First-principles data

When Zn2MnTe3 [Cc, no. 9] is calculated with r²SCAN+rVV10, the magnetic moment per atom is 0.00 μB per atom.
When C14H19NO5 [P-1, no. 2] is calculated with r²SCAN+rVV10, the average QTAIM charge of C is 0.40 e, the average QTAIM charge of O is -1.18 e and the average QTAIM charge of N is -1.22 e.
When V4GaC3 [P63/mmc] is calculated with DFT-PBEsol, the incompressibility is 241 GPa.
We ran DFT-HSE06 on BiTiBO5 [C2/c, no. 15] and found that its computed E_g (direct) is 3.31 eV, its computed band-gap energy (incl. SOC) is 3.12 eV and its computed smallest same-k valence-to-conduction gap with SOC is 3.12 eV.
We ran DFT-r2SCAN on the (31-1) surface of Ca2Ti3O8 [C2/m] and found that its specific surface energy is 0.74 J m⁻².
When ZrSe3(001) on Si2N2O(100), coincidence cell 2 is calculated with r²SCAN+rVV10, the smallest cross-interface atomic separation is 2.31 Å.
We ran r²SCAN with HSE06 band edges on an O atom occupying a P lattice site in RhSbP [P2_1/c, no. 14] (defect formation energy minimized over growth conditions) and found that its formation energy ΔE_f with the Fermi level at the center of the bandgap is 2.61 eV.
When Mg2InVO6 [R3] is calculated with DFT-PBEsol, the ε(0) is 18.3.
We ran DFT-r2SCAN on Ta2Co5AlB2 [P4/mbm, no. 127] and found that its tantalum site moment is 0.09 Bohr magnetons, its aluminum site moment is -0.03 Bohr magnetons and its boron site moment is -0.03 Bohr magnetons.
We ran DFT-r2SCAN on Mg2ZrIr2 [Cmmm, no. 65] and found that its N(E_F) is 0.30 per eV per atom.
We ran DFT-HSE06 on Tl3NdSb2Se6 [C2/m, no. 12] (remark: 4f levels left out) and found that its computed E_g (direct) is 1.33 eV, its computed band-gap energy (incl. SOC) is 0.99 eV and its computed smallest same-k valence-to-conduction gap with SOC is 1.19 eV.
Measurements on NaHg (Cmcm) find a volume of 25.26 Å³/atom (diffraction). We ran PET-OMat-S (machine-learned potential) on α-NaHg and found that its volume is 26.6 Å³/atom.